Computed values

## Y6GeTe2S3 in C2/m
DFT (r2SCAN) results
E_form: -1.85 eV atom⁻¹

## P4/nmm WO3(001) on C2/c BiVO4(010)
r²SCAN+rVV10 results
ideal work of separation (W_sep): 0.450 J/m^2
shortest film–substrate distance: 2.57 Å
interfacial dipole: -0.764 eV

## CaCu3Al5 in Cmcm
DFT (r2SCAN) results
average QTAIM charge of Ca: 1.44 e
average QTAIM charge of Cu: -2.35 e
average QTAIM charge of Al: 1.12 e

## ferroelectric lithium tantalate in R3c, rhombohedral, +3% uniaxial strain along [0001], other dimensions held
DD-PBE0 results
calculated VBM–CBM gap: 5.74 eV
lab value: unstrained LiTaO3 (R3c): band gap = 4.5 eV (UV absorption edge)

## TiAg2 in Cmcm
PET-OMat-S (machine-learned potential) results
remark: not the ground state
V/N: 17.2 Å³ per atom

## Th4N in Pm-3m, cubic
DFT (r2SCAN) results
calculated density: 11.89 g/cm³
signed distance to the hull of all other phases (positive above): 28 meV/atom
E_coh: 6.37 eV atom⁻¹
electronic DOS g(EF): 0.83 per eV per atom

## AlIn3Si2S2 in C2, monoclinic
PET-MAD-S 1.6 (machine-learned potential) results
bulk modulus: 58 GPa

## PtScTaO6 in P4_2nm, tetragonal
DFT (r2SCAN) results
electron–LO-phonon coupling constant αe: 1.28
polaron binding energy for electrons: 95 meV
electron polaron mass: 0.86 m₀
valence-band Fröhlich constant: 2.88
hole polaron binding energy: 221 meV

## ZnInAlTeSe3 in P1
r²SCAN and r²SCAN+rVV10 results
highest linear electro-optical (Pockels) coefficient: 5.95 pm/V
largest EO figure of merit n³r: 110 pm/V
highest n³r normalized by the relative permittivity in the field direction: 10.7 pm/V

## BaCu(PO4)F(001) slab in P2_12_12_1, orthorhombic, top layer BaO, then O
DFT (r2SCAN) results
sphere-integrated magnetic moment of the topmost copper atoms: 0.67 μ_B

## PbSO3 (lead(II) sulfite) in Pnma, orthorhombic
DFT (r2SCAN) results
valence-band Fröhlich constant: 9.38
mean longitudinal optical phonon energy: 37 meV

## NdZn2Ga2 in I4/mmm
DFT (r2SCAN) results
ω_log (r2SCAN): 12.7 meV
electron–phonon coupling constant times mean square phonon energy in r2SCAN: 82 meV²

## Y6As5 in C2/m
r²SCAN+rVV10 results
modulus of rigidity: 49.6 GPa
elastic modulus: 121 GPa
lateral contraction ratio ν: 0.22
calculated density: 5.26 g/cm³
bulk modulus B: 72.8 GPa
AU: 0.52

## Sc2FeAgC in P4/mmm, tetragonal
DFT (r2SCAN) results
real part of the dielectric function at 633 nm: 4.0
imaginary relative permittivity (2nk) at 633 nm: 14

## Na2Ag2MnCl6 in C2/m, monoclinic
hybrid DFT (HSE06) results
calculated lowest direct bandgap: 4.30 eV

## CaNbO4 in P-1, triclinic
DFT (r2SCAN) results
static dielectric constant ε0: 10.7

## ordered Si0.5Ge0.25Sn0.25 in Ama2, orthorhombic
DFT (r2SCAN) results
a: 4.048 Å
b-axis length: 11.61 Å
c lattice constant: 8.234 Å

## Cs4OsH6 in Im-3m
r²SCAN+rVV10 results
Vzz at the Cs nucleus: -32.8 ×10²¹ V/m²
Cs quadrupolar asymmetry parameter ηQ: 0.01
magnitude of CQ(Cs): 2.72 MHz
maximum cesium nuclear quadrupole resonance (NQR) frequency: 0.583 MHz
Vzz at the H nucleus: 0.98 ×10²¹ V/m²
H quadrupolar asymmetry parameter ηQ: 0.04

## Zn2Ga5Al4 in P-1
DFT (r2SCAN) results
elastic stiffness C24: -0.3 GPa
elastic stiffness C25: 1.8 GPa
elastic stiffness C26: -1.4 GPa
elastic stiffness C34: -1.4 GPa
elastic stiffness C35: 0.8 GPa
elastic stiffness C36: -1.4 GPa

## V2Ni3Rh4 in C2/m, monoclinic
DFT (r2SCAN) results
dNN(Ni–Ni): 2.53 Å
shortest Ni–Rh bond length: 2.55 Å
shortest V–Ni bond length: 2.55 Å
shortest V–Rh bond length: 2.55 Å

## Ti4MoCo in Cmmm, (130) surface
DFT (r2SCAN) results
specific surface energy: 2.08 J/m^2

## WTe3O12 in P-1, triclinic
DFT (r2SCAN) results
shortest W–O bond length: 1.89 Å
shortest Te–O bond length: 1.90 Å

## Na3IrBr6 in P2_1/c, monoclinic
r²SCAN+rVV10 results
energy above the convex hull: 58 meV/atom
E_coh: 3.17 eV atom⁻¹
calculated density: 4.79 g/cm³
SOC-corrected formation energy: -1.175 eV atom⁻¹

## SrHfSi2O7 in C2
DFT (r2SCAN) results
Vzz at the Sr nucleus: 12.9 ×10²¹ V/m²
Sr quadrupolar asymmetry parameter ηQ: 0.61
magnitude of CQ(Sr): 94.8 MHz
maximum strontium nuclear quadrupole resonance (NQR) frequency: 15.3 MHz
Vzz at the Hf nucleus: -15.0 ×10²¹ V/m²
Hf quadrupolar asymmetry parameter ηQ: 0.39